Formula; Space group; System; Functional; Remark; Result; observed
rock salt ZrN; -; at a pressure of 8 GPa; optB88-vdW; -; V/N 11.8 Å^3/atom; ZrN (Fm-3m) at ambient pressure: volume = 11.99 Å³/atom (diffraction)
K2Cr2O7; C2/m; -; r²SCAN; -; V/N 18.4 Å^3/atom; volume = 16.18 Å³/atom (diffraction)
hexagonal SrCoO3; -; double counting: following, kelvin: 600; PBEsol+DMFT at 600 K; -; magnetic-ion contribution to the states at the poorer edge of that gap 0.0 %; -
hexagonal graphite (C); -; two-dimensional crystal, 3-layer-thick film; LDA; -; cleavage energy 0.15 J/m²; -
Li2BeH4; Fd-3m, #227; -; PBE; -; V/N 7.4 Å^3/atom; Li2BeH4 (P21/c): volume = 8.76 Å³/atom (293 K, diffraction)
TaPtSi; P4/nmm, #129; -; PBE; -; "ρ_calc 14.28 g/cm3; signed distance to the hull of all other phases (positive above) 172 meV/atom; cohesive energy of the solid 6.61 eV per atom; DOS(EF) 0.47 per eV per atom"; -
Ba3Sr2Ge3; I-42m; -; r²SCAN; -; V/N 36.0 Å^3/atom; -
Ti2O; Pnnm, #58; -; r²SCAN; -; electron-phonon resistivity at 300 K 25.4 micro-ohm cm; -
fluoroperovskite CsCaF3; -; -; r²SCAN; -; "unit-cell parameter a 4.526 Å; ρ_calc 4.119 g/cm3; avg. NN distance rNN 2.450 Å"; a = 4.522 Å (perovskite, cubic or pseudocubic cell)
CaPdAu; Pnma, #62; -; r²SCAN; -; "bandwidth of hyperbolic dispersion 0.00 eV; chroma 7; lightness index L* 75; a* 2; yellowness (b*) 7; smallest principal plasma frequency ħω_p 3.71 eV"; -
perovskite BaSnO3; -; -; PBEsol; -; "G_VRH 97.19 GPa; Young's modulus (Voigt–Reuss–Hill average) 240.4 GPa; C11 285.0 GPa; C12 85.76 GPa; C44 95.59 GPa"; shear modulus = 99.9 GPa (cubic, ceramic, 298 K, about 95% dense), Young's modulus = 244 GPa (ceramic, 298 K, 95% dense)
K3AgMg4F12; Im-3m; -; a learned potential, quasi-harmonic to first order, on a structure that the potential relaxed and DFT didn't; -; "average linear thermal expansion coefficient at 300 K (machine-learning potential) 17.9 ×10⁻⁶ K⁻¹; average Grüneisen parameter at 300 K from a machine-learning potential 1.49; constant-volume temperature derivative of pressure at 300 K from a machine-learned force field 4.27 MPa/K; αa(300 K) from a machine-learned interatomic potential 17.9 ×10⁻⁶ K⁻¹; b-axis CTE at 300 K (ML potential) 17.9 ×10⁻⁶ K⁻¹; axial thermal expansivity (1/c)(dc/dT) at 300 K from an ML potential 17.9 ×10⁻⁶ K⁻¹"; -
GaAl3O6; Cm, #8; substitutional P impurity at the O site (site 1 of 6), site fraction 1/18; PBE; doubtful: it includes the strain energy of another functional's geometry; substitution energy E_sub 6.75 eV; -
MnBe2; Fd-3m, #227; double counting: fixed, kelvin: 600; PBEsol+DMFT at 600 K with a fixed double counting, paramagnetic; -; "Eg (DMFT, paramagnetic) 0.0 eV; mass enhancement m*/m from DFT+DMFT 3.1; DMFT Sommerfeld coefficient per mole of formula units 20.3 mJ/(mol K²); DMFT persistent local moment 1.5 Bohr magnetons; instantaneous on-site magnetic moment m_inst (DMFT) 2.42 Bohr magnetons"; -
PaCP; P4/nmm, #129; -; r²SCAN; -; formation enthalpy -0.57 eV per atom; -
CdMgO2; P-4m2, #115; -; BLYP; doubtful: it includes the strain energy of another functional's geometry; formation enthalpy -1.97 eV per atom; -
CeNi3; R-3m, #166; -; r²SCAN; -; formation enthalpy -0.33 eV per atom; -
Co2SiWO7; Cm, #8; -; B3LYP; -; calculated Eg 3.66 eV; -
Pb2MnSe2Te; P3m1, #156; -; WC; -; maximum site-projected spin moment 4.547 Bohr magnetons; -
ZrTe4Se; Cmcm, #63; -; HSE06; -; calculated Eg 0.18 eV; -
BaN6; P6_3/m, #176; -; PBEsol; -; "ρ_calc 2.19 g/cm3; DOS(EF) 0.90 per eV per atom"; BaN6 (P21/m): density = 3.22 g/cm³
TlBiTe2; R-3m, #166; -; rev-vdW-DF2; -; "ρ_calc 7.89 g/cm3; signed distance to the hull of all other phases (positive above) -38 meV/atom"; density = 8.15 g/cm³ (X-ray density)
Sr2AlSbO6; P4/mmm, #123; -; HSE06; -; formation enthalpy -2.53 eV per atom; -
CdCr2Te4; Fd-3m, #227; -; r²SCAN; -; "largest atom-resolved magnetic moment 3.18 Bohr magnetons; net magnetization 0.35 T"; -
Cs2TlScF6; Fm-3m, #225; -; r²SCAN; -; formation enthalpy -3.34 eV per atom; -
Sb2Se2Te; R-3m; sheet, 3 layers; PET-OMat-S+D3(BJ) (machine-learned potential); -; cleavage energy 0.38 J/m²; -
Se2Br2; Pbcn, #60; -; r2SCAN+rVV10; -; "ρ_calc 4.17 g/cm3; signed distance to the hull of all other phases (positive above) 22 meV/atom; cohesive energy of the solid 2.17 eV per atom"; -
K2Te5; Cmcm, #63; -; r2SCAN+rVV10; -; V/N 36.7 Å^3/atom; -
Ge, doped with 10^19.92 cm⁻³ Ga and 10^20 cm⁻³ Sn, grown at 900 °C; -; -; HSE (25% exact exchange in Si, 33% in Ge) defect energies with mass action; an upper limit; log10 of the number of compensating elementary charges per cm³ 12; -
half-Heusler MgAuSn; -; -; r²SCAN; -; intermediate-to-maximum principal plasma frequency ratio 1; -
CaN2; I4/mmm, #139; -; r2SCAN+rVV10, from the Fermi surface; -; ⟨ωp⟩ 5.62 eV; -
PuB4; P4/mbm, #127; -; PBE; -; "ρ_calc 9.45 g/cm3; signed distance to the hull of all other phases (positive above) -111 meV/atom; cohesive energy of the solid 6.19 eV per atom; DOS(EF) 1.25 per eV per atom"; density = 9.36 g/cm³ (tetragonal, theoretical density)